{"compound": "tetragonal BeHgS2", "space_group": "P-4m2", "method": "PET-MAD-S 1.6 (machine-learned potential)", "lowest optical phonon at the zone centre (negative if imaginary) [cm⁻¹]": 64.39}
{"compound": "orthorhombic Li2Fe2(PO4)(P2O7)", "space_group": "Amm2", "method": "r²SCAN+U", "energy of formation [eV/atom]": -2.34}
{"compound": "rhombohedral AgNbF6", "space_group": "R-3", "method": "r2SCAN", "density [g/cm³]": 4.06, "cohesive energy [eV/atom]": 4.68}
{"compound": "Sr3Ir2O9", "space_group": "R-3m", "method": "r2SCAN", "density [g/cm³]": 7.43, "energy above competing phases [meV/atom]": -23, "cohesive energy [eV/atom]": 5.11}
{"compound": "Y2Po2Te", "space_group": "R-3m", "method": "HSE06+D3", "net moment [μB/atom]": 0.00}
{"compound": "ZnAl3TiN5", "space_group": "R3m", "method": "HSE06", "energy of formation [eV/atom]": -1.21}
{"compound": "RhCu", "space_group": "P3m1", "method": "PET-OMAD-S (machine-learned potential)", "volume [Å³/atom]": 12.6}
{"compound": "hexagonal LaCeCu2Sn2", "space_group": "P-6m2", "system": "2/2 superlattice", "method": "PBEsol", "largest spin moment on one atom [μB]": 0.596}
{"compound": "rhombohedral HfSiC2", "space_group": "R3m", "system": "+0.5% isotropic strain within the (0001) plane", "method": "GLLB-SC", "calculated band gap [eV]": 2.40}
{"compound": "Au3Pd in the L1_2 structure at palladium richness 0.27", "method": "PBE surface energies in the Wulff construction", "share of the leading facets [%]": 83.5}
{"compound": "merenskyite (palladium ditelluride)", "method": "PBEsol", "lattice constant a [Å]": 4.040, "lattice constant c [Å]": 5.075, "density [g/cm³]": 8.371, "mean distance to the nearest neighbour [Å]": 2.697, "shortest distance from Pd to its first shell of neighbours [Å]": 2.697, "longest distance from Pd to its first shell of neighbours [Å]": 2.697, "lab value": "a = 4.036, c = 5.128 Å (CdI2 type), density = 8.33 g/cm³ (Cd(OH)2 (C6) type, single crystal, pycnometry)"}
{"compound": "orthorhombic HoAl", "space_group": "Pbcm", "method": "PBE", "volume [Å³/atom]": 23.2}
{"compound": "tetragonal TlCuS", "space_group": "P4/nmm", "method": "r²SCAN+rVV10", "density [g/cm³]": 8.11, "energy above competing phases [meV/atom]": 19, "cohesive energy [eV/atom]": 3.52}
{"compound": "3R-niobium(IV) sulfide", "system": "2D sheet, 3 layers thick", "method": "PBE+D3(BJ)", "cleavage energy [J/m2]": 0.57}
{"compound": "Li3SbTe3", "space_group": "P31m", "method": "r²SCAN+rVV10", "density [g/cm³]": 3.59, "energy above competing phases [meV/atom]": 265, "cohesive energy [eV/atom]": 2.71}
{"compound": "trigonal lutetium tellurate (Lu2TeO6)", "space_group": "P321", "system": "start: r²SCAN", "method": "G0W0 from r²SCAN", "least direct gap by G0W0 from r2SCAN [eV]": 6.03, "excess of the least direct gap over the band gap by G0W0 from r2SCAN [eV]": 0.19}
{"compound": "orthorhombic RbNb3O2N4", "space_group": "Immm", "method": "r²SCAN+rVV10", "density [g/cm³]": 4.95, "energy above competing phases [meV/atom]": 36, "cohesive energy [eV/atom]": 6.23}
{"compound": "cubic perovskite lead(II) zirconate", "method": "PBEsol", "lowest optical phonon at the zone centre (negative if imaginary) [cm⁻¹]": -133.1}
{"compound": "rock-salt YSe", "space_group": "Fm-3m", "method": "PBE", "bulk modulus [GPa]": 79, "lab value": "bulk modulus = 82 GPa"}
{"compound": "rhombohedral TlRh2SbO6", "space_group": "R-3", "method": "HSE06", "calculated band gap [eV]": 3.56}
{"compound": "monoclinic CoVO3F", "space_group": "P21/m", "method": "r²SCAN+U", "density [g/cm³]": 4.00}
{"compound": "orthorhombic Ni3Sn", "space_group": "Pmmn", "method": "PBE", "energy of formation [eV/atom]": -0.17, "lab value": "Ni3Sn (LT, P63/mmc): formation enthalpy = -93.8 kJ/mol (298 K)"}
{"compound": "orthorhombic NbMoN2", "space_group": "Pmm2", "method": "PBEsol", "density [g/cm³]": 8.776, "mean distance to the nearest neighbour [Å]": 2.187, "lattice constant a [Å]": 2.835, "lattice constant b [Å]": 2.889, "lattice constant c [Å]": 5.009, "mean distance from the Nb site to its 6 nearest neighbours [Å]": 2.195}
{"compound": "hexagonal diamond elemental silicon", "space_group": "P63/mmc", "method": "PBE", "volume [Å³/atom]": 20.5, "lab value": "Si (Fd-3m): volume = 20.02 Å³/atom (diffraction)"}
{"compound": "Ca2GeN2", "space_group": "P42/mbc", "method": "r2SCAN", "energy of formation [eV/atom]": -0.97}
{"compound": "ZrTiP2Cl2", "system": "Bi atom occupying a Ti lattice site (BiTi) in a sheet, 1 out of 6", "method": "HSEsol", "remark": "doubtful", "electron affinity [eV]": 5.40}
{"compound": "Rh3PtPbSb3", "space_group": "P3m1", "method": "PBEsol", "density [g/cm³]": 11.44, "states at Fermi level [per eV per atom]": 0.52}
{"compound": "cubic lithium hexafluoromanganate(IV) (Li2MnF6)", "space_group": "Im-3", "method": "r2SCAN", "energy of formation [eV/atom]": -2.79}
{"compound": "tetragonal CsTlPo2", "space_group": "I4/mcm", "method": "r²SCAN+rVV10", "net moment [μB/atom]": 0.00}
{"compound": "trigonal yttrium(III) fluoride (YF3)", "space_group": "P31c", "method": "r²SCAN0", "calculated band gap [eV]": 11.53}
{"compound": "scheelite lutetium lithium fluoride", "method": "r2SCAN", "density [g/cm³]": 6.20, "cohesive energy [eV/atom]": 5.55, "lab value": "density = 6.15 g/cm³"}
{"compound": "Mg2TaCu3P4", "space_group": "P-42m", "method": "LDA", "calculated least direct gap [eV]": 1.39, "calculated band gap with spin-orbit coupling [eV]": 0.86}